Calculated properties

| Crystal | Symmetry | Case | Theory | Remark | Result | observed |
|---|---|---|---|---|---|---|
| SrB4S7 | Pmn2_1 | - | HSE06 | - | calculated minimum direct energy gap 3.87 eV; calculated SOC-corrected band gap 3.87 eV | - |
| Pb3Ga4Al6GeO20 | C2/m | - | HSE06 | - | calculated minimum direct energy gap 4.55 eV | - |
| Rb3TcCl7 | Cm | - | HSE06 | - | calculated minimum direct energy gap 3.20 eV | - |
| NaNi(SO4)F | C2/c | - | HSE06 | - | calculated minimum direct energy gap 5.79 eV | - |
| Os3As2S4 | P2_1/c | - | r2SCANh | - | calculated minimum direct energy gap 1.06 eV; calculated SOC-corrected band gap 0.73 eV; ρ_calc 9.72 g/cm^3; decomposition energy (negative if stable) 91 meV atom⁻¹ | - |
| Na2ZnGe2S6 | Cc | geometry: r2SCAN | G0W0@HSE06 | - | calculated minimum direct energy gap 4.41 eV | band gap = 3.25 eV |
| Ba7Hf(BO3)6 | R-3 | - | HSE06 | - | calculated minimum direct energy gap 6.06 eV; calculated SOC-corrected band gap 6.00 eV; calculated minimum direct band gap with spin-orbit coupling 6.06 eV | - |
| Er2SeS2 | Immm | - | HSE06+D3 | 4f levels left out | calculated minimum direct energy gap 3.07 eV; calculated SOC-corrected band gap 2.47 eV | - |
| MgGa2Te4 | I-4 | - | HSE06 | - | calculated minimum direct energy gap 2.44 eV; calculated SOC-corrected band gap 1.88 eV; calculated minimum direct band gap with spin-orbit coupling 2.12 eV | - |
| Ra2LuMoO6 | Immm | - | r2SCAN+U | - | calculated minimum direct energy gap 0.79 eV; calculated SOC-corrected band gap 0.78 eV | - |
| Ba2MgTe3 | Pnma | - | HSE06 | - | calculated minimum direct energy gap 2.29 eV | - |
| C11H9F2N3O2 | P2_1 | - | r2SCAN+rVV10 | - | calculated minimum direct energy gap 4.20 eV | - |
| YOF | Pbca | - | HSE06 | - | calculated minimum direct energy gap 6.63 eV; calculated SOC-corrected band gap 6.63 eV | YOF (R-3m): band gap = 7.2 eV (powder) |
| chalcopyrite CuGaTe2 | I-42d | geometry optimized at the r²SCAN+rVV10 level | DD-RSH-CAM with spin-orbit coupling | - | calculated minimum direct energy gap 1.47 eV | band gap = 1.24 eV (chalcopyrite, direct) |
| FeV3S6 | P6_322 | - | HSE06 | - | calculated minimum direct energy gap 0.77 eV | - |
| Ca8As5Br | I-4 | - | HSE06 | - | calculated minimum direct energy gap 2.10 eV | - |
| Ag2Nb4O11 | R-3c | - | r2SCAN | - | calculated minimum direct energy gap 2.52 eV | Ag2Nb4O11 (R3c): smallest direct gap = 3.3 eV (powder, UV-visible diffuse reflectance) |
| Lu2MgTaO5N | P2_1 | - | r2SCANh | - | calculated minimum direct energy gap 4.69 eV; calculated SOC-corrected band gap 4.55 eV; ρ_calc 9.36 g/cm^3; decomposition energy (negative if stable) 65 meV atom⁻¹ | - |
| ZnAlPS | R3m | - | r2SCAN | - | calculated minimum direct energy gap 2.60 eV | - |
| C13H8Br3NO | P-1 | - | HSE06 | - | calculated minimum direct energy gap 2.96 eV; calculated SOC-corrected band gap 2.88 eV | - |
| Rb2SiO3 | P21/c | - | HSE06 | - | calculated minimum direct energy gap 5.18 eV; calculated SOC-corrected band gap 5.18 eV | - |
| BiFe2PaO8 | I-4m2 | - | HSE06 | - | calculated minimum direct energy gap 0.96 eV | - |
| HfZr2N4 | Cmcm | - | HSE06 | - | calculated minimum direct energy gap 0.99 eV; calculated SOC-corrected band gap 0.75 eV; ρ_calc 8.21 g/cm^3; decomposition energy (negative if stable) 55 meV atom⁻¹ | - |
| RbAgPo | P6_3/mmc | - | HSE06 | - | calculated minimum direct energy gap 0.46 eV; calculated SOC-corrected band gap 0.00 eV | - |